DFT results

CsRbAgSb in Ama2 by PBEsol => average volume per atom 38.5 Å³ per atom
AgCu2Al2 in P3m1 by PET-MAD-S 1.6 (machine-learned potential) => average volume per atom 15.0 Å³ per atom
Ir2ZnGa in I4/mmm by MS-B86bl => average volume per atom 13.5 Å³ per atom
C19H14Cl2O3 in P21 by r2SCAN+rVV10 => average volume per atom 10.5 Å³ per atom
Heusler Cu2MnIn by rev-vdW-DF2 => average volume per atom 14.6 Å³ per atom [lab value: volume = 14.80 Å³/atom (diffraction)]
ZrMnNi6 in P4/mmm by MACE-MPA-0 (machine-learned potential) => average volume per atom 12.4 Å³ per atom
Li4BaBi2 in R-3m by r2SCAN => average volume per atom 26.2 Å³ per atom
Ga4SnSe8 in R3m by PBEsol => average volume per atom 23.3 Å³ per atom
AlV3O6 in C2 by r2SCAN+U => average volume per atom 10.6 Å³ per atom
MgHfAu2 in Fm-3m by LAK => average volume per atom 18.9 Å³ per atom
WCoGe in Pnma by SevenNet-l3i5 (machine-learned potential) (remark: doubtful: it relaxed to a cell whose proportions differ from the given one's by over 8%) => average volume per atom 13.4 Å³ per atom
Hf6CrSi2 in P-62m by r2SCAN => average volume per atom 19.1 Å³ per atom
Li4Pa3S8 in C2 by r2SCAN => average volume per atom 24.1 Å³ per atom
Sc3Mg2Zr3 in Immm by r2SCAN => average volume per atom 23.5 Å³ per atom
CsLuTe2 in P63/mmc by r2SCAN+rVV10 => average volume per atom 37.3 Å³ per atom
Sr2Cu(AsO4)2 in C2/m by r2SCAN => average volume per atom 15.4 Å³ per atom
RbPu2Br5 in I4/mcm by r2SCAN+rVV10 => average volume per atom 30.4 Å³ per atom
Cr2PaSbO8 in I-4m2 by r2SCAN+U => average volume per atom 13.3 Å³ per atom
Ti2Sb in P63/mmc by r2SCAN => average volume per atom 18.2 Å³ per atom
FeBiO4 in I41/a, at 6 GPa by r2SCAN => average volume per atom 11.6 Å³ per atom
NaTlMgBr6 in P-31c by r2SCAN+rVV10 => average volume per atom 29.3 Å³ per atom
Y2Fe14B in P42/mnm by r2SCAN => average volume per atom 13.4 Å³ per atom [lab value: volume = 13.54 Å³/atom (diffraction)]
LiSr2BiO in P4/mmm by r2SCAN => average volume per atom 24.0 Å³ per atom
NiCo2Te4 in C2/m by r2SCAN => average volume per atom 20.1 Å³ per atom